r²SCAN shifted to the HSE06 gap predicts that Na2Si2S5 (space group Cmcm) has a refractive index at long wavelengths of 2.04, an electronic permittivity of 4.15, a refractive index at 589 nm of 2.10, a birefringence at long wavelengths of 0.024, a birefringence at 589 nm of 0.028 and a Abbe number of 23.
r²SCAN predicts that Rb5Np2O8(O2)2 (space group C2/m) has a mean Bader charge (Rb) of 0.89 e, a mean Bader charge (Np) of 2.88 e and a mean Bader charge (O) of -0.85 e.
r²SCAN+U gives Na2Mn(SO4)2·4H2O (space group P21/c) an elastic constant (C46) of -1.7 GPa.
HSE06 with spin-orbit coupling where it matters, over all directions gives Sn3Zn4CdHg3PbO16 (space group P1) (carriers: electrons) a mean electron effective mass of 0.21 electron masses.
r²SCAN gives Al2Ca3Ge3O12 (space group I41/acd) an electrons' distance to the next band at their edge of 1.38 eV, a holes' least distance to the next band, among the states near their edge of 0.00 eV, a hole mass in the lightest direction of 2.08 mₑ, a hole mass in the heaviest direction of 9.23 mₑ, a distance from the holes' edge to the other spin's of 0.00 eV and a holes' distance to the next band at their edge of 0.00 eV.
r²SCAN+rVV10 gives LiPbBiCl6 (space group P-31c) a quadrupole coupling size (Cl) of 18.5 MHz and a highest NQR line (Cl) of 10.1 MHz.
r²SCAN+rVV10 predicts that MnPtH6 (manganese platinum hydride) (space group R-3) has a net magnetic moment of 0.0 μB per atom.
HSE06 predicts that O on N's site in Zn3WN4 (space group Pmn21) (site 2a at 0 0.83 0.15) has a transition level above valence band (+1/0) of 3.20 eV, a transition level below conduction band (+1/0) of 0.64 eV, a transition level above valence band (0/-1) of 3.65 eV and a transition level below conduction band (0/-1) of 0.20 eV.
r²SCAN predicts that Ag2OF (space group P-3m1) (remark: the magnetic order is undecided) has a net magnetic moment of 0.1 μB per atom.
r²SCAN+rVV10 predicts that La4N2Se3 (space group C2/c) has a volume of 25 Å³ per atom.
GW (G₀W₀@r²SCAN) predicts that V2O5 (vanadium oxide) (space group Pnma) has a calculated least direct gap of 3.85 eV, a quasiparticle weight at valence top of 0.72 and a quasiparticle weight at conduction bottom of 0.72. In the lab, V2O5 (Pmmn) shows a smallest direct gap of 2.3 eV (powder, diffuse reflectance).
r²SCAN gives Li4GeO4 (space group Cmcm) a rms displacement along one axis at 298 K (Li) of 0.101 Å, a rms displacement along one axis at 298 K (Ge) of 0.064 Å and a rms displacement along one axis at 298 K (O) of 0.082 Å.
r²SCAN+U and HSE06 gives MnSc2VO6 (manganese scandium vanadium oxide) (space group P1) (remark: signs depend on the cell's orientation) a piezoelectric strain coefficient (d11) of -0.8 pC/N, a piezoelectric strain coefficient (d12) of 3.2 pC/N, a piezoelectric strain coefficient (d13) of 1.2 pC/N, a piezoelectric strain coefficient (d14) of 4.3 pC/N, a piezoelectric strain coefficient (d15) of 9.7 pC/N and a piezoelectric strain coefficient (d16) of -4.3 pC/N.
SevenNet-l3i5 (machine-learned potential) gives Pb4ZnCuO6 (space group C2/m) (remark: doubtful: it relaxed to a cell whose proportions differ from the given one's by over 8%; without LO-TO splitting) a highest zone-center phonon frequency of 644 cm⁻¹.
r²SCAN gives ZrMnGe (zirconium manganese germanide) (space group I4/mmm) a mean energy of a set of vacancies of 2.20 eV.
r²SCAN predicts that the (11-2) surface plane of BaPd2SnSb (barium palladium tin antimonide) (space group P21/m) has a work function of 3.7 eV.
r²SCAN gives the neutral Nb vacancy (site 7 of 7) in intermetallic Nb13Rh3 (space group Amm2) (32-site supercell) a mean outward shift of the defect site's first shell of neighbours of -0.067 Å and a largest shift of a host atom of 0.159 Å.
r²SCAN0 predicts that B4C (space group Cm) (remark: in the model cell's axes, which needn't be the real crystal's) has an elastic constant C11 of 544 GPa, an elastic constant C12 of 100 GPa, an elastic constant C13 of 94.6 GPa, an elastic constant C33 of 603 GPa, an elastic constant C44 of 226 GPa and an elastic constant C66 of 208 GPa.
r²SCAN gives Sb2Se2S (space group R-3m) a calculated least direct gap of 0.35 eV and a calculated band gap with spin-orbit coupling of 0.24 eV. When Sb2Se2S (alloy, Pnma) is measured, the band gap is 1.25 eV (nanostructure, optical absorption).
HSE03 gives Ru2PtNi (space group Cmmm) (+1.6% biaxial strain in the (100) plane) a calculated band gap of 0.0 eV.
r²SCAN gives intermetallic Sr2Ag5Zn4 (space group Fmmm) a nearest neighbours (Ag–Zn) of 2.59 Å and a nearest neighbours (Sr–Zn) of 3.32 Å.
r²SCAN predicts that RbNbTe2 (rubidium niobium telluride) (space group P-6m2) has a band edge's slope at 300 K (valence edge at a fixed lattice) of -0.01 meV/K, a band edge's zero point shift (valence edge at a fixed lattice) of 4 meV and a band edge's shift at 300 K (valence edge at a fixed lattice) of 0.00 meV.
r²SCAN predicts that RuDyAsO (space group P4/nmm) has a mean Bader basin volume (Dy) of 14.5 Å³, a mean Bader basin volume (Ru) of 17.6 Å³, a mean Bader basin volume (As) of 20.3 Å³ and a mean Bader basin volume (O) of 12.5 Å³.
r²SCAN gives glassy Hf–La–Al–O–N (27.6 at.% Hf, 8.9 at.% La, 2.3 at.% Al, 39.1 at.% O and 22 at.% N) (remark: a learned potential made the glass) a static dielectric constant of 22.686.
r²SCAN gives PtSnTe (platinum tin telluride) (space group Pca21) a mean Bader basin volume (Pt) of 23.2 Å³, a mean Bader basin volume (Sn) of 20.3 Å³ and a mean Bader basin volume (Te) of 26.6 Å³.
r²SCAN gives PtAl4Si (platinum aluminum silicide) (space group R-3m) an elastic constant (C11) of 165 GPa, an elastic constant (C12) of 110 GPa, an elastic constant (C13) of 57.9 GPa, an elastic constant (C33) of 183 GPa, an elastic constant (C44) of 55.5 GPa and an elastic constant (C14) of -12.2 GPa.
HSEsol gives MoMgTeO6 (space group P312) a volume of 12 Å³ per atom. When MoMgTeO6 (P21212) is measured, the volume is 13.12 Å³/atom (296 K, diffraction).
r²SCAN predicts that intermetallic MgIrIn (space group P42/mmc) has an interband ε2 (3 eV) of 4.7 and an interband ε2 (5 eV) of 7.2.
r²SCAN+rVV10 shifted to the HSE06 gap predicts that KIn2Sn2Cl7 (space group Imm2) has a calculated onset above band gap of 0.01 eV, an onset of direct absorption at 10 per μm of 2.76 eV, a direct absorption at 589 nm of 0.00 per μm and an efficiency of an ideal solar cell 0.5 μm thick by direct absorption of 13.3 %.
HSE06 gives Bi2PbPo2S2 (space group R-3m) a calculated least direct gap of 0.52 eV, a calculated band gap with spin-orbit coupling of 0.08 eV and a calculated least direct gap with spin-orbit coupling of 0.18 eV.
r²SCAN predicts that Li4PaS4 (space group C2/m) has a volume of 23 Å³ per atom.
HSE06 + SOC gives n-type carriers in ZnSrTeO5 (space group C2/c) a Seebeck coefficient at 300 K (doping 1e+18 per cm³) of -366 μV/K, a Seebeck coefficient at 300 K (doping 1e+19 per cm³) of -179 μV/K and a Seebeck coefficient at 300 K (doping 1e+20 per cm³) of -53 μV/K.